Simulation summary

Calculations on NaY2CuS4 (R3m) with r2SCAN yield a ρ of 3.80 g cm⁻³, an energy relative to competing phases of 13 meV/atom and a cohesive energy of 4.99 eV per atom. With r2SCAN, we obtain for La2Th (No. 186) a cell volume per atom of 35.3 Å^3/atom. Calculations on CuAu-ordered Ga0.5In0.5Sb (No. 115) with PET-OMAD-S (machine-learned potential) yield a shear modulus (VRH average) of 22.72 GPa, a VRH Young's modulus of 57.87 GPa, an elastic stiffness c11 of 78.05 GPa, an elastic stiffness c12 of 15.51 GPa, an elastic stiffness c13 of 33.04 GPa and an elastic stiffness c33 of 64.51 GPa. With PBE, we obtain for Cu5Ge2S7 (No. 5) a ρ of 4.37 g cm⁻³, a cohesive energy of 3.66 eV per atom and an electronic DOS g(EF) of 0.41 per eV per atom. Calculations on SrRu2O6 (No. 162) (double counting: following, kelvin: 600) with PBEsol+DMFT at 600 K yield a magnetic-ion contribution to the states at the poorer edge of the DMFT gap (0 if there is no gap or a wide band sets it) of 0.0 %. With PBE, we obtain for α-CaAlF5 (No. 15) (remark: doubtful) a harmonic average of the effective mass of holes over crystal directions of 5.046 m0. Calculations on L12 Cu3Au with PBE yield a bulk elastic modulus of 142 GPa. When it is measured, the bulk modulus is 152 GPa. With r2SCAN, we obtain for LuFe3B2 (No. 191) a magnetic moment of 0.79 Bohr magnetons per atom. With HSE06, we obtain for the (010) surface of TaVO5 (P21/m) (3.7 Å film) a surface ionisation energy of 7.92 eV. Calculations on α-Sn (at 6 gigapascals) with AM05 yield an electronic density of states near the Fermi level (within about 0.2 eV) of 0.025 states/eV per atom. Calculations on CuCoO2 (P63/mmc) with r2SCAN yield a calculated band gap of 1.05 eV. Calculations on BiGeI (R-3m) with rev-vdW-DF2 yield a cell volume per atom of 35.8 Å^3/atom. Calculations on TlIn3Te2 (P3m1) with r2SCAN+rVV10 yield a cell volume per atom of 31.5 Å^3/atom. Calculations on delafossite CuAlO2 (R-3m) (+0.5% biaxial strain in the (0001) plane) with PET-OMAD-S (machine-learned potential) yield a frequency of the lowest Γ-point optical mode (negative values denote imaginary frequencies) of 142.9 cm-1, an isotropic average of the lattice thermal conductivity tensor at 300 K of 43.90 W m-1 K-1, a lattice thermal conductivity κ⊥ (normal to c) at 300 K of 39.46 W m-1 K-1, a κph ∥ c at 300 K of 52.76 W m-1 K-1 and a lattice thermal conductivity (κxx + κyy + κzz)/3 at 300 K with one isotope per element of 44.44 W m-1 K-1. Experimentally, unstrained CuAlO2 (delafossite, R-3m) has a thermal conductivity of 3.5 W/(m K) (298 K, bulk material) and a thermal conductivity of 3.5 W/(m K) (298 K). Calculations on CoTi3S6 (No. 148) (double counting: fixed, kelvin: 600) with PBEsol+DMFT at 600 K with a fixed double counting yield a magnetic-ion contribution to the states at the poorer edge of the DMFT gap (0 if there is no gap or a wide band sets it) of 0.0 %. Calculations on SiSn2GeO8 (No. 35) with PBE yield a cell volume per atom of 10.7 Å^3/atom. With PBE, we obtain for rock-salt NbC (No. 225) (at 7.5 gigapascals) a cell volume per atom of 11.2 Å^3/atom. Experimentally, NbC (Fm-3m) at ambient pressure has a volume of 11.16 Å³/atom (diffraction). Calculations on CaIn (No. 221) with r2SCAN, from the optical spectrum yield a plasma frequency of the conduction electrons of 6.38 eV. With r2SCAN, we obtain for Hf2Ti3Ni9In5 (No. 5) a ρ of 9.34 g cm⁻³, an energy relative to competing phases of 41 meV/atom, a cohesive energy of 4.62 eV per atom and an electronic DOS g(EF) of 0.78 per eV per atom. With optB86b-vdW, we obtain for BiCdO2Br (No. 107) a magnetic moment of 0.00 Bohr magnetons per atom. With r2SCAN+rVV10, we obtain for KBeF3 (No. 36) a cell volume per atom of 14.0 Å^3/atom. Calculations on aragonite CaCO3 (No. 62) with HSE06 yield an enthalpy of formation of -2.33 eV per atom. Measurements on CaCO3 (Pnma) find a formation enthalpy of -1207.1 kJ/mol, or -2.5022 eV/atom (aragonite, 298 K). With r2SCAN+rVV10, we obtain for Bi2O3 (P-3m1) an enthalpy of formation of -1.26 eV per atom. In experiments on Bi2O3 (monoclinic, P21/c), the formation enthalpy is -574 kJ/mol, or -1.19 eV/atom (298 K). Calculations on NiInCl3 (No. 140) with r2SCAN+U+rVV10 yield a ρ of 4.20 g cm⁻³ and an energy relative to competing phases of 153 meV/atom. Calculations on Co3Ge (Fm-3m) with r2SCAN yield a ρ of 9.18 g cm⁻³, an energy relative to competing phases of 34 meV/atom, a cohesive energy of 4.53 eV per atom and an electronic DOS g(EF) of 0.74 per eV per atom. Calculations on ordered Hf0.75Ti0.25N (No. 221) with PET-OMAD-S (machine-learned potential) yield a transverse wave speed cT in a polycrystalline solid of 3.577 km/s and a Debye temperature derived from elastic moduli of 532.5 K. With r2SCAN, from the optical spectrum, we obtain for Pd5GaAs (P4/mmm) a plasma frequency of the conduction electrons of 3.09 eV. With r2SCAN+D4, we obtain for ordered Ge2I0.5Cl0.5 (No. 156) a ρ of 4.51 g cm⁻³. Calculations on Sr3TiRuO7 (I4mm) (-4.5% biaxial strain in the (110) plane, other dimensions held) with PBEsol yield an average nearest-neighbor distance of 2.024 Å, a shortest O–neighbor distance in the first coordination shell of 1.890 Å and a distance from O to its farthest first-shell neighbor of 1.970 Å. Calculations on Rb2LiAlF6 (No. 225) with r2SCAN yield a bulk elastic modulus of 51 GPa. With PBE, for the best-conducting or the mean polarisation, we obtain for 1T-LiTiS2 (P-3m1) (wavelength: 633, thickness: 10) a lowest plasmon energy (best-conducting or mean polarization) of 1.16 eV and a photon energy at which the imaginary part of the interband dielectric function reaches 1 (highest-conductivity polarization or polarization average) of 0.33 eV. With r2SCAN, we obtain for RbLuF4 (No. 123) a ρ of 5.91 g cm⁻³ and a cohesive energy of 5.30 eV per atom.